Calculated properties

At the HSE06 level, CrSnTe3 [R-3] shows a calculated band gap of 0.00 eV.
According to TASK, LuClAt2 [R3m] has a hole mass (harmonic mean over directions) of 0.660 m_e.
According to PBEsol0, AgBiO2 [C2/m] has a volume of 18.0 Å³/atom.
According to r2SCAN with spin–orbit coupling, HfVSn4 [I4/mcm] has an orbital moments (spins along c, V) of -0.021 μB, an orbital moments (spins along a, V) of -0.042 μB and an orbital moments (spins along a, Sn) of -0.002 μB.
At the r2SCAN level, Y4CoGa12 [Im-3m] shows a states at the Fermi level per eV per atom of its element (Y 4d) of 0.32, a states at the Fermi level per eV per atom of its element (Co 3d) of 0.60, a states at the Fermi level per eV per atom of its element (Ga 4s) of 0.045 and a states at the Fermi level per eV per atom of its element (Ga 4p) of 0.17.
According to r2SCAN, BaBi2O4 [C2/m] has a reflectance at 58.4 nm by TDDFT of 5.5 %, a reflectance at 30.4 nm by TDDFT of 0.41 %, a depth of absorption at 58.4 nm by TDDFT of 10.1 nm and a depth of absorption at 30.4 nm by TDDFT of 23.0 nm.
At the r2SCAN level, CaLa2YCo [P4/mmm] shows a unscreened plasma energy of free electrons of 3.02 eV, a least unscreened plasma energy over polarisations of 2.95 eV, a lowest plasmon of 10.31 eV, a plasmonic quality −ε1/ε2 at 633 nm of 0.17, a sunlight absorbed by an opaque piece of 40 % and a daylight through a 10 nm film of 28 %.
According to Boltzmann equation in r2SCAN, CaFe2O4-type BaLa2O4 has a share of the lattice thermal conductivity that is tunnelling between modes at 300 K by the Boltzmann equation in r2SCAN of 24.39 %, a ratio of the best direction's lattice thermal conductivity to the worst's at 300 K by the Boltzmann equation in r2SCAN of 2.03, a lattice thermal conductivity in its worst direction at 300 K by the Boltzmann equation in r2SCAN of 1.34 W/(m K), a mean width of the phonons, as a share of their frequency, at 300 K by the Boltzmann equation in r2SCAN of 5.25 % and a mean lattice thermal conductivity in r2SCAN at 300 K of 1.86 W/(m K).
According to r2SCAN+rVV10, Ba2Cu [C2/m] has a density of 4.30 g/cm³.
According to HSE06, BaAl2GaSi [I4mm] has a volume of 21.8 Å³/atom.
At the rVV10 level, Li2OsCl6 [R-3] (remark: without LO-TO splitting) shows a highest zone-center phonon frequency of 326 cm-1.
At the r2SCAN with HSE06 band edges level, O substituting for As (O_As) in Ga27As26N [P1] (site 1a: 0.87 0.5 0.22) (remark: further charges may be stable) shows a transition level above valence band (+1/-1) of 0.80 eV and a transition level below conduction band (+1/-1) of 0.27 eV.
At the r2SCAN+rVV10 level, Pm-3n W(110) on Pm-3m PbTiO3(110) (remark: this method failed a lab check: work of separation) shows a work of separation of 3.07 J/m².
At the HSE06 level, Na3ScCr2O6 [C2/m] shows a calculated least direct gap of 5.23 eV.
According to r2SCAN and r2SCAN+rVV10, AgInSnSe4 [I-4] (remark: signs depend on the cell's orientation) has a Pockels coefficient (r41) of -6.00 pm/V, a Pockels coefficient (r63) of -5.20 pm/V, a Pockels coefficient (r51) of 3.08 pm/V and a Pockels coefficient (r13) of 2.48 pm/V.
At the r2SCAN+rVV10 level, As substituting for W (As_W) in δ-tungsten mononitride [P-6m2] (1-in-18 replacement) shows a density of states within about 0.4 eV of the Fermi level of 0.468 states/eV per atom.
According to GW (G0W0@r2SCAN), BeZnSi2As4 [I-4] has a calculated band gap of 1.98 eV.
At the r2SCAN+rVV10 level, KLiTcBr6 [P-31c] shows a nearest neighbours (Tc–Br) of 2.52 Å, a nearest neighbours (Li–Br) of 2.69 Å and a nearest neighbours (K–Br) of 3.20 Å.
At the r2SCAN level, Zr2Pd4GaAl [P-3m1] shows a states at the Fermi level of 0.66 per eV per atom.
According to r2SCAN, a (001)-oriented surface of K2TeOF4 [Cmcm] (top layer 2 F, then K2TeO) has a filled surface states above valence top of 0.38 eV and a tensile surface stress averaged over directions of -0.1 N/m.
At the r2SCAN level, Ca5Si2Bi [I4/mcm] shows an elastic constant (C11) of 90.1 GPa, an elastic constant (C12) of 21.9 GPa, an elastic constant (C13) of 23.3 GPa, an elastic constant (C33) of 64.7 GPa, an elastic constant (C44) of 34.8 GPa and an elastic constant (C66) of 38.0 GPa.
At the MACE-MPA-0 (machine-learned potential) level, Cl substituting for O in Ba2MgB2O6 [R-3m] (1 in 24) shows a substitution energy of 3.20 eV.
When BaGe5 (Imma) is measured, the volume is 23.24 Å³/atom (293 K, diffraction). At the HSE06 level, BaGe5 [P6/mmm] shows a volume of 22.7 Å³/atom.
According to MS1, Al6NP4As [P3m1] (at 8 GPa) has an onset of strong absorption (10 per μm) of 3.845 eV, a reflectance at 589 nm of 23.93 %, a refractive index at 589 nm of 2.914, an extinction coefficient at 589 nm of 0.059, a refractive index at 193 nm of 2.074 and an extinction coefficient at 193 nm of 2.810.
At the r2SCAN level, Sr2LaBiO6 [C2/m] shows a bulk modulus of 117 GPa.
According to r2SCAN+rVV10 with HSE06 band edges, Pb on Bi's site in Bi2O2Se [C2/c] has a transition level above valence band (+1/-1) of 0.76 eV and a transition level below conduction band (+1/-1) of 0.85 eV.
According to r2SCAN, Ti2PtAuAl2 [P-6m2] has a plasma frequency of 3.85 eV, a rms Fermi velocity of 4.58 ×10⁵ m/s, a resistivity times mean free path of 16.1 ×10⁻¹⁶ Ω m², a lowest plasma frequency of 3.36 eV, a highest plasma frequency of 4.68 eV and a resistivity times mean free path along best axis of 11.3 ×10⁻¹⁶ Ω m².
According to r2SCAN, Sr2RhZn5 [I4mm] has a states at the Fermi level per eV per atom of its element (Sr 4d) of 0.83, a states at the Fermi level per eV per atom of its element (Rh 4d) of 0.51 and a states at the Fermi level per eV per atom of its element (Zn 3d) of 0.009.
According to HSE06, the (101) surface of Ca4AuZn [P4/mmm] (10.5 Å film) (remark: doubtful: it includes the strain energy of another functional's geometry) has a surface energy of 0.79 J/m2.
At the r2SCAN level, In2CrNpO8 [Cmmm] shows a distance to the next valence band of its spin of 0.40 eV.
According to LDA, TiRhAl2 [P4/mmm] (cell parameters taken from TiAgAl2) has a density of states within about 0.2 eV of the Fermi level of 0.653 states/eV per atom and a mean Fermi velocity of 3.586 10⁵ m/s.
According to r2SCAN+rVV10 shifted to the HSE06 gap, Tl2ZrBr4Cl2 [C2/m] has a refractive index at long wavelengths of 2.11, an electronic permittivity of 4.46, a refractive index at 589 nm of 2.20, a birefringence at long wavelengths of 0.048, a birefringence at 589 nm of 0.061 and a Abbe number of 17.